Compound & Symmetry & Theory & Calculated E$_{gap}$ [eV] & measured \\
\hline
TlTaS$_{2}$ & P6$_{3}$/mmc & HSE06 hybrid DFT & 0.00 & - \\
Ba4Zn2Bi3P & Cm & PBEsol0 & 1.35 & - \\
half-Heusler hafnium nickel tin & F$\bar{4}$3m & PBE0 & 1.08 & band gap 0.49 eV (roughly, above 200 K, from the activation of conduction, on a single crystal) \\
Y$_{2}$NiIr$_{3}$P$_{4}$ & P$\bar{4}$m2 & r2SCAN meta-GGA & 0.00 & - \\